DFT results

1. lithium hydroxide in P4/nmm: optB86b-vdW exfoliation energy 19.8 meV/Å²
2. antifluorite rubidium telluride in Fm$\bar{3}$m, [001] axis strained uniaxially by -1%: HSE06 calculated smallest direct gap 2.792 eV
3. AgZn2 in I4/mcm: PBE calculated band gap 0.00 eV
4. ZrBeO$_3$ in R$\bar{3}$c: HSE06 calculated least direct gap 6.07 eV
5. Al$_3$Cu$_2$Ir in P4/mmm: r2SCAN density of states within about 0.2 eV of the Fermi level 0.321 states/eV per atom
6. B2 TiAl in Pm-3m: PET-MAD-S 1.6 (machine-learned potential) volume 15.9 Å³ per atom
7. BeAlBO4 in R3, no. 146: HSE06 net magnetic moment 0.00 μB per atom
8. cubic BAs in F-43m: PET-OMAD-S (machine-learned potential) volume 13.6 Å³ per atom [expt.: volume 13.63 Å³/atom (diffraction)]
9. NbAgBr$_3$Cl$_3$ in C2: r²SCAN+rVV10 formation energy -1.09 eV per atom
10. CuNi$_3$La$_2$P$_4$ in P$\bar{4}$m2: a learned potential, quasi-harmonic to first order, on a structure that the potential relaxed and DFT didn't mean linear thermal expansion at 300 K by a learned potential 12.8 10⁻⁶/K, mean linear thermal expansion from 300 to 1000 K by a learned potential 13.6 10⁻⁶/K, mean Grüneisen parameter at 300 K by a learned potential 2.08, thermal pressure coefficient at 300 K by a learned potential 5.04 MPa/K, thermal expansion along a at 300 K by a learned potential 14.1 10⁻⁶/K, thermal expansion along b at 300 K by a learned potential 14.1 10⁻⁶/K
11. HfZr2Zn in P4/mmm: isotropic Eliashberg theory in PBEsol superconducting temperature by isotropic Eliashberg theory 4.2 K
12. geikielite (magnesium titanate): MACE-MPA-0 (machine-learned potential) volume 10.6 Å³ per atom [expt.: volume 10.25 Å³/atom (diffraction)]
13. TaHfInO$_6$ in P2$_1$: a learned potential, on a structure that the potential relaxed and DFT didn't volume by a learned potential, on a structure that it relaxed and DFT didn't 11.35 Å³ per atom, formation energy by a learned potential, on a structure that it relaxed and DFT didn't -3.030 eV per atom, energy above rivals by a learned potential, on a structure that it relaxed and DFT didn't 48 meV per atom
14. La2Ru2Cd in P4/mbm: r2SCAN net magnetic moment 0.14 μB per atom
15. Au$_2$Ag$_2$OSe in Amm2: SevenNet-0 (machine-learned potential) volume 21.6 Å³ per atom
16. TaNaRb$_2$S$_4$ in Fddd: HSE06 calculated least direct gap 3.80 eV
17. rock-salt ScN in Fm-3m, +2% uniaxial strain along [001], other dimensions held: r2SCAN mean distance to the nearest neighbour 2.249 Å, shortest distance from Sc to its first shell of neighbours 2.249 Å, longest distance from Sc to its first shell of neighbours 2.294 Å
18. GaLiGe$_2$N$_4$ in I$\bar{4}$: HSE06 calculated least direct gap 3.85 eV
19. NbBaS$_3$ in P6$_3$/mmc: r²SCAN+rVV10 volume 23.2 Å³ per atom
20. LaThP2 in R-3m: r²SCAN, at 300 K with vibrations volume at 300 K with vibrations by r2SCAN 26.67 Å³ per atom
21. InLi$_3$ in Fm$\bar{3}$m: r2SCAN density 3.06 g/cm³, energy above competing phases 10 meV/atom, cohesive energy 2.07 eV/atom, states at Fermi level 0.37 per eV per atom
22. nisbite (nickel diantimonide): r2SCAN density 7.92 g/cm³, energy above competing phases -22 meV/atom, cohesive energy 3.44 eV/atom, states at Fermi level 0.42 per eV per atom [expt.: density 8 g/cm³ (nisbite, calculated from X-ray cell)]
23. CuPt-ordered In2AsSb in R3m, (11-20) surface, 6.7 Å film: PBEsol surface electron affinity 4.54 eV
24. CuPd$_6$Y$_2$Lu$_7$ in P4mm, element: Y: a learned potential, harmonic, on a structure that the potential relaxed and DFT didn't lowest optical phonon at Γ (negative if imaginary) by a learned potential 21 cm⁻¹, highest phonon at Γ without the LO shift by a learned potential 142 cm⁻¹, lowest phonon among the waves that double the cell (negative if imaginary) by a learned potential 11 cm⁻¹, most imaginary phonon (negative, or 0 if there is none) by a learned potential 0 cm⁻¹, top of the phonon spectrum by a learned potential 164 cm⁻¹, mean phonon frequency by a learned potential 95 cm⁻¹
25. CoTe in P63/mmc, on the lattice of RhTe: PBEsol calculated band gap 0.00 eV
26. ScSr$_2$LiSi$_2$ in Pmc2$_1$: r2SCAN density 3.05 g/cm³, energy above competing phases 32 meV/atom, cohesive energy 3.62 eV/atom
27. Ga$_3$Y$_5$ in P6$_3$/mcm: r2SCAN spin polarisation of the current, negative for the minority spin -4 %, lowest plasma frequency of any direction 1.45 eV, highest plasma frequency of any direction 2.17 eV, resistivity times mean free path 33.8 10⁻¹⁶ Ω m², resistivity times mean free path, along the best axis 21.7 10⁻¹⁶ Ω m², resistivity times mean free path, along the worst axis 47.0 10⁻¹⁶ Ω m²
28. ordered AlSb$_{0.75}$As$_{0.25}$ in P$\bar{4}$3m: PBEsol Vickers hardness (empirical estimate) 4.655 GPa, longitudinal speed of sound in a polycrystal 4.894 km/s, transverse speed of sound in a polycrystal 2.736 km/s, elastic Debye temperature 300.0 K
29. IrInFeO$_6$ in P3: r²SCAN+U (remark: the magnetic order is undecided) largest atomic moment 3.98 μB, magnetisation 0.00 T
30. AlLu$_2$ in P6$_3$/mmc: r²SCAN+rVV10 formation energy -0.32 eV per atom
31. CsCl-type ruthenium monosilicide in Pm$\bar{3}$m: optB88-vdW (remark: doubtful) density of states within about 0.2 eV of the Fermi level 0.140 states/eV per atom
32. cubic tantalum carbide, at p = 4 GPa: LDA (remark: without LO-TO splitting) highest zone-center phonon frequency 580 cm⁻¹